| formula | symmetry | system | measured | method | volume per atom [Å³/atom] |
|---|---|---|---|---|---|
| Ba$_2$CdH$_6$ | Fm$\bar{3}$m | - | - | hybrid DFT (HSE06) | 15.1 |
| θ-TaN | P$\bar{6}$m2 | - | volume 10.78 Å³/atom (diffraction) | DFT (LDA) | 10.4 |
| luzonite AlGa$_3$As$_4$ | - | - | - | MACE-MPA-0 (machine-learned potential) | 23.6 |
| MgH2 | P4/nmm | - | MgH2 (P42/mnm): volume 10.27 Å³/atom (diffraction) | DFT (r2SCAN) | 8.5 |
| BiSnSe | P-3m1 | - | - | r2SCAN+rVV10 | 30.8 |
| InAlN$_2$ | R3m | - | - | PET-OMAD-S (machine-learned potential) | 12.9 |
| cubanite (CuFe$_2$S$_3$) | - | - | volume 18.59 Å³/atom (diffraction) | DFT (r2SCAN) | 18.4 |
| Tl$_4$CuTe$_3$ | I4/mcm | - | - | r2SCAN+rVV10 | 28.6 |
| Ac$_2$Hg$_3$Ga$_4$Sn | P$\bar{4}$m2 | - | - | DFT (r2SCAN) | 24.3 |
| hexagonal HfRuP | - | - | - | DFT (r2SCAN) | 14.9 |
| RbSiF$_5$ | R32 | - | - | DFT (r2SCAN) | 15.7 |
| hexagonal-diamond Ge | P63/mmc | - | Ge (Fd-3m): volume 22.64 Å³/atom (298 K, diffraction) | DFT (PBE) | 23.8 |
| Rb2Ca2W3O12 | P212121 | - | - | DFT (r2SCAN) | 18.5 |
| Li3CrH4O | Cm | - | - | DFT (r2SCAN) | 8.6 |
| PdSO$_3$ | P2$_1$/m | - | - | optB86b-vdW | 14.4 |
| Co$_3$Pt$_2$Si$_{10}$ | I4/mmm | -0.5% biaxial strain in the (100) plane | - | DFT (PBEsol) | 13.7 |
| TaWN | P4/nmm | - | - | DFT (LDA) | 12.0 |
| B2 CoAl | Pm$\bar{3}$m | +0.75% biaxial strain in the (111) plane | - | EAM (force field) | 13.2 |
| MgZnO$_2$ | P3m1 | -1.5% biaxial strain in the (0001) plane | - | PBEsol+D3(BJ) | 11.5 |
| stishovite (SiO$_2$) | P4$_2$/mnm | -1% uniaxial strain along [100] | unstrained SiO2 (P42/mnm): volume 7.75 Å³/atom (diffraction) | non-SCC DFTB (tight binding) | 7.5 |
| CsGaO$_2$ | I$\bar{4}$2d | - | - | r2SCAN+rVV10 | 17.5 |
| Sc$_6$RuPtGa | Immm | - | - | DFT (r2SCAN) | 20.8 |
| Zr2Ti6Ta | P6/mmm | - | - | DFT (r2SCAN) | 18.7 |
| SrEuSe2 | I41/amd | - | - | DFT (r2SCAN) | 29.9 |
| Pb3SiO5 | P-1 | - | - | DFT (PBE) | 19.3 |
| ThRh4Si6 | P-6m2 | - | - | DFT (r2SCAN) | 15.1 |
| Bi$_2$TaO$_5$F | Cm | - | - | hybrid DFT (HSE06) | 13.9 |
| pyrite-type MgTe$_2$ | Pa$\bar{3}$ | - | volume 28.89 Å³/atom (diffraction) | LAK | 30.9 |
| LiNCO | R3m | - | - | DFT (PBEsol) | 10.7 |
| YPt2Si | Pnma | - | - | DFT (PBE) | 17.7 |
| SiSn | P$\bar{6}$m2 | - | - | PET-OMat-S+D3(BJ) (machine-learned potential) | 27.0 |
| La$_2$PdSi$_3$ | P6/mmm | - | - | DFT (r2SCAN) | 22.0 |